PBEsol+DMFT run on Ni7Sn (space group Fm-3m, cubic), at p = 3 GPa finished: electronic heat capacity coefficient γ = 75.928 mJ/(mol K²)
PBEsol+DMFT run on HfNiP (space group Pnma, orthorhombic) finished: electronic heat capacity coefficient γ = 3.246 mJ/(mol K²)
PBEsol+DMFT run on Co4GaSc5 (space group P4/mmm, tetragonal) finished: electronic heat capacity coefficient γ = 21.11 mJ/(mol K²)
PBEsol+DMFT run on CNb2Ti (space group P6_3/mmc, hexagonal) finished: electronic heat capacity coefficient γ = 14.668 mJ/(mol K²)
PBEsol+DMFT run on HgIrLa2Rh2 (space group C2/m, monoclinic) (remark: doubtful: the result may have an error that comes from the set-up or the analysis) finished: electronic heat capacity coefficient γ = 11.976 mJ/(mol K²)
PBEsol+DMFT run on C2GeV4Zn (space group P-6m2, hexagonal) finished: electronic heat capacity coefficient γ = 13.440 mJ/(mol K²)
PBEsol+DMFT run on Mg2NbO3 (space group C2/m) finished: electronic heat capacity coefficient γ = 15.780 mJ/(mol K²)
PBEsol+DMFT run on β-AlCo finished: electronic heat capacity coefficient γ = 2.096 mJ/(mol K²)
PBEsol+DMFT run on Hf3NbZn8 (space group P3m1, trigonal) finished: electronic heat capacity coefficient γ = 33.18 mJ/(mol K²)
PBEsol+DMFT run on Co2GaGe (space group Fm-3m, cubic), uniaxial [111] strain of +2.25%, laterally clamped finished: electronic heat capacity coefficient γ = 27.900 mJ/(mol K²)
PBEsol+DMFT run on O2Ru (space group P4_2/mnm, tetragonal), +0.5% axial strain in the [100] direction finished: electronic heat capacity coefficient γ = 13.569 mJ/(mol K²); vs experimental value: O2Ru (P42/mnm): Sommerfeld coefficient = 5.13 mJ/(mol K²) (from 1.1 to 10 K, from the heat capacity, on a single crystal)
PBEsol+DMFT run on Nb2RuNi (space group P4/mmm) finished: electronic heat capacity coefficient γ = 10.344 mJ/(mol K²)
PBEsol+DMFT run on Mn3Pt (space group Pm-3m) finished: electronic heat capacity coefficient γ = 55.76 mJ/(mol K²)
PBEsol+DMFT run on Mo2NbSe6 (space group Cm, monoclinic), free-standing 2D crystal, 1L finished: electronic heat capacity coefficient γ = 16.983 mJ/(mol K²)
PBEsol+DMFT run on LaMgNi2Si2 (11-20) surface (space group P-3m1, trigonal), film thickness 8.2 Å finished: electronic heat capacity coefficient γ = 13.368 mJ/(mol K²)
PBEsol+DMFT run on STi3 (110) surface (space group Cmcm, orthorhombic), film thickness 9.4 Å finished: electronic heat capacity coefficient γ = 10.376 mJ/(mol K²)
PBEsol+DMFT run on FeIr2PdTi2Tl2 (space group P-4m2, tetragonal) finished: electronic heat capacity coefficient γ = 10.920 mJ/(mol K²)
PBEsol+DMFT run on Al4Pt2Ti (space group R-3m, rhombohedral), -1.5% isotropic strain within the (11-20) plane finished: electronic heat capacity coefficient γ = 21.392 mJ/(mol K²)
PBEsol+DMFT run on MoS3TeTi (space group P3m1, trigonal) finished: electronic heat capacity coefficient γ = 6.936 mJ/(mol K²)
PBEsol+DMFT run on Ti4O5 (space group I4/m) finished: electronic heat capacity coefficient γ = 12.510 mJ/(mol K²)
PBEsol+DMFT run on Mo4GeC2As (space group P-6m2), on the lattice of Cr4GeC2As finished: electronic heat capacity coefficient γ = 10.120 mJ/(mol K²)
PBEsol+DMFT run on Ru2CoAl2 (space group I4/mmm) finished: electronic heat capacity coefficient γ = 65.45 mJ/(mol K²)
PBEsol+DMFT run on corundum-type O3V2 (space group R-3c, rhombohedral), uniaxial [11-20] strain of +3%, laterally clamped finished: electronic heat capacity coefficient γ = 91.80 mJ/(mol K²)
PBEsol+DMFT run on TiTaMnNi (space group F-43m), on the lattice of TiTaMnIr finished: electronic heat capacity coefficient γ = 14.152 mJ/(mol K²)
PBEsol+DMFT run on ZrNbMn2 (space group Fm-3m) finished: electronic heat capacity coefficient γ = 13.668 mJ/(mol K²)
PBEsol+DMFT run on Mo2SiGe (space group Amm2) finished: electronic heat capacity coefficient γ = 6.092 mJ/(mol K²)
PBEsol+DMFT run on beta-Ti3Au (space group Pm-3n) finished: electronic heat capacity coefficient γ = 10.704 mJ/(mol K²)
PBEsol+DMFT run on FeP2Ta6 (space group P-62m, hexagonal), +3.38% [1-100]/[11-20] shear strain finished: electronic heat capacity coefficient γ = 17.640 mJ/(mol K²)
PBEsol+DMFT run on Hf3MoN (space group Pm-3m, cubic) finished: electronic heat capacity coefficient γ = 6.450 mJ/(mol K²)
PBEsol+DMFT run on Ru2ScZr (space group Fm-3m, cubic) finished: electronic heat capacity coefficient γ = 4.196 mJ/(mol K²)
PBEsol+DMFT run on CuCl3 (space group C2/m) finished: electronic heat capacity coefficient γ = 14.188 mJ/(mol K²)
PBEsol+DMFT run on ordered Hf0.5Ti0.5Te2 (space group P2/m, monoclinic), free-standing 2D crystal, 1L finished: electronic heat capacity coefficient γ = 3.048 mJ/(mol K²)